Simulation summary

Task: estimate the r²SCAN result for interstitial Al in amorphous HfAl2O5 (mean over sites, Fermi level at the valence band's top, against fcc Al) (remark: the same calculation in HSE06 failed its lab check; a learned potential made the glass).
Answer: formation energy of the +3 charge state -8.46 eV, formation energy of the +2 charge state -4.91 eV and formation energy of the +1 charge state -1.61 eV

Q: What does HSEsol give for W₃GaC₂ (P6₃/mmc, hexagonal)?
A: The electronic DOS in a window of about ±0.4 eV centered on the Fermi energy is 0.474 states/eV per atom.

Q: What does r²SCAN give for VNi₆Zn (P4/mmm, tetragonal)?
A: The magnitude of e²qQ/h at the Zn site is 2.19 MHz and the highest-frequency Zn NQR line is 0.656 MHz.

Q: What does r2SCAN+rVV10 give for a Na₃As(101̄0) (P6₃/mmc)/Ca₂V₂O₇(001) (P1̄) junction?
A: The ideal work of separation is 0.57 J m⁻², the minimum atom–atom distance between film and substrate is 2.20 Å and the interface dipole potential is -1.16 eV.

Q: What does r²SCAN give for Hf₃ZrO₈ (P1, triclinic)?
A: The slope of the VB edge energy vs. temperature at T = 300 K in a fixed cell is 0.38 meV/K, the zero-point shift ΔE_VBM without lattice expansion is 258 meV and the electron–phonon renormalisation of the valence band maximum at 300 K with fixed lattice parameters is 317 meV.

Task: estimate the r²SCAN result for YTi (Pbcm).
Answer: average volume per atom 25.7 A^3/atom

Task: estimate the r2SCAN+rVV10 result for LaY₂Te₄ (Cmcm, orthorhombic).
Answer: average volume per atom 33.2 A^3/atom

Q: What does r²SCAN give for Rb₂PuO₄ (I4/mmm, tetragonal)?
A: The net magnetization is 0.00 μB/atom.

Q: What does r2SCAN+U give for TiVF₆ (R3̄, rhombohedral) (at 300 K)?
A: The lattice thermal conductivity is 6.4 W/(m K), the κ_L (isotopically pure) is 6.4 W/(m K), the lattice thermal conductivity κ_L for 100 nm grains is 5.5 W/(m K), the thermal diffusivity of the lattice is 2.6 mm²/s, the volumetric specific heat at constant volume is 2.47 MJ/(m³ K) and the heat-capacity-weighted mean anharmonic linewidth relative to frequency (%) is 2.1.

Q: What does r²SCAN give for YAP (YAlO₃) (-1.2% uniaxial strain along [100])?
A: The minimum optical phonon frequency ω_min at the Γ point (imaginary modes negative) is 129.2 cm⁻¹, the relative permittivity ε_r (electronic contribution, averaged over directions) is 3.855 and the polarization-averaged long-wavelength refractive index is 1.963.
When unstrained YAlO3 (Pnma) is measured, the refractive index is 1.95 (298 K, Ce-activated). When unstrained YAlO3 (orthorhombic distorted perovskite (Pbnm), Pnma) is measured, the electronic permittivity is 3.625 (single crystal, along b, 300 K, spectroscopic ellipsometry).

Q: What does r²SCAN give for LaPdAu₃ (P2₁/m, monoclinic)?
A: The electronic density of states at the Fermi level N(E_F) is 0.36 per eV per atom.

Q: What does a dielectric-dependent hybrid + spin-orbit coupling give for β-Al1.5In0.25Ga0.25O3/β-Al1.25Ga0.75O3 on β-Al1.5In0.25Ga0.25O3(010) (remark: this method failed a lab check: barrier for holes)?
A: The E_v(first layer) - E_v(second layer) is -0.128 eV.